IFCl2 (#2) by PET-MAD-S 1.6+D3(BJ) (machine-learned potential) -> volume 26.2 Å³ per atom
kesterite Cu2ZnGeS4 (I-4) by vdW-DF-cx -> volume 18.4 Å³ per atom
HT-PtTiGe by PET-OMat-S (machine-learned potential) -> volume 15.8 Å³ per atom
ZnPd4Mg2La (#166) by r²SCAN -> volume 18.3 Å³ per atom
Ti5B6 (#65) by r²SCAN -> volume 10.0 Å³ per atom
ordered GaP0.75As0.25 (#25) by HSE06 -> volume 20.9 Å³ per atom
In7Te10 (R32) by r2SCAN+rVV10 -> volume 36.3 Å³ per atom [experimental value: volume = 35.52 Å³/atom (diffraction)]
Cd2Cu2O5 (#43) by r²SCAN -> volume 11.4 Å³ per atom
K3NaO (Cmcm) by r²SCAN -> volume 42.9 Å³ per atom
Ag2Mg13 (#2) by r²SCAN -> volume 21.2 Å³ per atom
NiAs-type scandium monotelluride by r2SCAN+SOC -> volume 25.7 Å³ per atom
PbBiO2Cl (Cmcm) by PBE -> volume 20.6 Å³ per atom [experimental value: volume = 19.49 Å³/atom (diffraction)]
CaZnO2 (Pnma) by rigid-ion Morse (force field) -> volume 11.6 Å³ per atom
Au4PdBa7 (#8) by r²SCAN -> volume 39.8 Å³ per atom
ordered TiCo2Ga0.5Al0.5 (#119) by PBEsol -> volume 12.0 Å³ per atom
CuAgPtCo (#25) by EAM (force field) -> volume 13.5 Å³ per atom